Computed values

[HSE06] NbVB2 (Pmc21): calculated band gap = 0.00 eV
[HSE06] As4TeO13 (Imma): calculated band gap = 2.57 eV
[evGW0] vacancy-ordered double perovskite cesium hexabromotellurate(IV), structure relaxed with r2SCAN+rVV10: calculated band gap = 3.53 eV [observed: optical gap 2.2 eV (optical)]
[OFR2] NPdZn₃ (Pm3̄m, cubic), lattice fixed to that of PdCu₃N: calculated band gap = 0.00 eV
[HSE06] C₁₅H₁₅Cl₂N₃O₄ (P1̄, triclinic): calculated band gap = 4.45 eV
[PBEsol] ordered Fe₃Ni₄Al₀.₅Ga₀.₅ (Cmmm, orthorhombic): calculated band gap = 0.00 eV
[HSE12s] ordered Cd₀.₁₂₅Hg₀.₅Zn₀.₃₇₅S (P3m1, trigonal): calculated band gap = 1.11 eV
[HSE06] Cl₄HgPb₂ (C2/m, monoclinic): calculated band gap = 2.32 eV
[DD-r2SCANH] AuO₈P₃ (C2/m, monoclinic): calculated band gap = 6.42 eV
[HSE06] Cs4CaSn3Cl12 (Im-3m): calculated band gap = 2.38 eV
[r2SCAN+U] Li₄Mn₅O₁₀ (P1̄, triclinic): calculated band gap = 1.40 eV
[HSE06] delta-aluminium oxide hydroxide (Pmn2₁, orthorhombic): calculated band gap = 7.86 eV
[GW (G0W0 from r2SCAN)] alpha-beryllium monoxide: calculated band gap = 11.18 eV [observed: band gap 10.6 eV]
[HSE06] In₄SnTe₇ (Pmn2₁, orthorhombic): calculated band gap = 1.53 eV
[LDA] HfI₆Li₂ (R3̄, rhombohedral): calculated band gap = 2.06 eV
[HSE06] Ag₃P₆Si₃Sn₂ (I4̄3m, cubic): calculated band gap = 0.48 eV
[DD-r2SCANH with spin-orbit coupling] Ga₂HfMgN₄ (I4̄2m, tetragonal): calculated band gap = 3.93 eV
[G0W0 with spin-orbit coupling] AsI₅Sr₄ (P2/m, monoclinic): calculated band gap = 3.14 eV
[r2SCAN+rVV10] C₂₀H₁₈Cr (P2₁/c, monoclinic): calculated band gap = 1.15 eV
[HSE06] Cs₂I₆KV (C2/m, monoclinic): calculated band gap = 1.95 eV
[HSE06] monoclinic HfO2 (P21/c), +4.5% shear strain between [010] and [001]: calculated band gap = 5.73 eV [observed: unstrained HfO2 (monoclinic, P21/c): band gap 6.0 eV (approximate)]
[HSE06] RbCa2Br5 (Immm): calculated band gap = 5.08 eV
[HSE12s+SOC] BaNiPt₂ (R3̄m, rhombohedral): calculated band gap = 0.00 eV
[HSE06] Al₂O₇Si₂ (C2/m, monoclinic), lattice fixed to that of Sc₂Si₂O₇: calculated band gap = 5.41 eV
[PBEsol] AuCrO2 (R-3m), on the lattice of AuNiO2: calculated band gap = 0.37 eV
[HSE06] Ca₃MgO₈Ti₂ (P2₁/c, monoclinic): calculated band gap = 6.05 eV
[HSE06] C₃HfSiV₃ (R3m, rhombohedral): calculated band gap = 0.00 eV
[HSE06] GaPoSn (R3̄m, rhombohedral): calculated band gap = 0.00 eV
[PBEsol] GaO₂SY (P4mm, tetragonal), lattice fixed to that of YAlO₂S: calculated band gap = 2.32 eV
[HSE06] AsFeO₃ (Pnma, orthorhombic): calculated band gap = 1.76 eV
[r2SCAN+U] Cu₂MgO₄ (P2/m, monoclinic): calculated band gap = 0.59 eV
[r²SCAN] Sr8PtAgAu2 (P2/m): calculated band gap = 0.00 eV